First-principles data

Al0.75Ga0.25N/Al0.4375Ga0.5625N on AlN(0001) by HSE06+SOC (remark: this method failed a lab check: barrier for holes) → band offset VBM(Al0.75Ga0.25N) − VBM(Al0.4375Ga0.5625N) -0.341 eV
tetragonal Zr4CuAg in P4/mmm, No. 123 by r2SCAN → zirconium 4d density of states at the Fermi energy per eV per zirconium atom 0.58, copper 3d density of states at the Fermi energy per eV per copper atom 0.10, silver 4d density of states at the Fermi energy per eV per silver atom 0.031
NiAg2CuO4 in P2/m, +1% biaxial strain in the (001) plane by PBEsol+DMFT → largest lasting magnetic moment of any d shell in the paramagnetic regime 1.774 μ_B, maximum equal-time d-shell moment 1.834 μ_B
monoclinic CsNa2Be6(BO3)5 in C2, No. 5 by r2SCAN → bulk modulus divided by modulus of rigidity 2.60, compressional wave velocity 7.79 km s⁻¹, transverse elastic wave velocity v_t 3.93 km s⁻¹, average sound velocity 4.41 km s⁻¹, Debye temperature T_D 587 K, lower limit of lattice thermal conductivity 1.7 W m-1 K-1
La2PdGe in Amm2 by r2SCAN → interband part of Im ε(ω) at a photon energy of 3 eV 12, interband part of Im ε(ω) at a photon energy of 5 eV 8.9
InAlPSb in P-4m2 by r2SCAN → harmonic mean of the directional hole effective masses 0.169 m₀, G_VRH 32.98 GPa, Hill-averaged Young's modulus 83.98 GPa, elastic modulus C11 113.7 GPa, elastic modulus C12 25.68 GPa
Ag8SiS6 in Pna21 by revPBE+D3 (remark: it relaxed far from the starting structure) → volume per atom 18.6 Å³ per atom; vs observed: volume 19.59 Å³/atom (diffraction)
triclinic Yb2(C2O4)(HPO3)2·4H2O in P-1, No. 2 by r2SCAN → elastic tensor component C24 6.9 GPa, elastic tensor component C25 2.8 GPa, elastic tensor component C26 -15.0 GPa, elastic tensor component C34 6.6 GPa, elastic tensor component C35 14.1 GPa, elastic tensor component C36 -2.3 GPa
trigonal YScCu2Ge2 in P3m1, No. 156, on the lattice of YScAu2Ge2 by r2SCAN → mean distance to the closest neighbouring atom 2.697 Å, d_avg (Cu site to first-shell neighbours) 2.667 Å
rhombohedral Lu5In5Te8Se2 in R-3m, No. 166 by r2SCAN → E_form -1.13 eV per atom
triclinic Sn17Ge2 in P1, No. 1, temperature: 300 by HSE06 (remark: k-mesh untested) → κ_L along the highest-κ_L direction (BTE, HSE06, 300 K) 0.79 W m-1 K-1, average lattice thermal conductivity without isotope scattering at room temperature from the Boltzmann transport equation using HSE06 0.73 W m-1 K-1, lattice contribution to the a-axis thermal conductivity at room temperature (HSE06 + BTE) 0.75 W m-1 K-1, HSE06-BTE κ_l ∥ b at room temperature 0.64 W m-1 K-1, lattice thermal conductivity along the c axis at room temperature (BTE, HSE06) 0.77 W m-1 K-1
orthorhombic Ag2SnSbS4 in Pmn21, No. 31 by r2SCAN+rVV10 → worst-axis ρ_0λ 25.3 ×10⁻¹⁶ Ω m²
monoclinic Na4P2S6 (sodium hexathiohypodiphosphate) in C2/m, No. 12 by r2SCAN → distance to the convex hull 0.0 meV atom⁻¹, atomization energy per atom 3.41 eV per atom, theoretical density 2.11 g cm⁻³
orthorhombic TaMo3 in Immm, No. 71 by r2SCAN → volume per atom 16.1 Å³ per atom
Mn2Rh3Ge, (010) thin film, about 13 Å thick (on the ordered crystal's own axes) by PBEsol+DMFT → largest lasting magnetic moment of any d shell in the paramagnetic regime 4.066 μ_B, maximum equal-time d-shell moment 4.151 μ_B
Ag2RhHfO5 in P1 by r2SCAN → volume per atom 12.9 Å³ per atom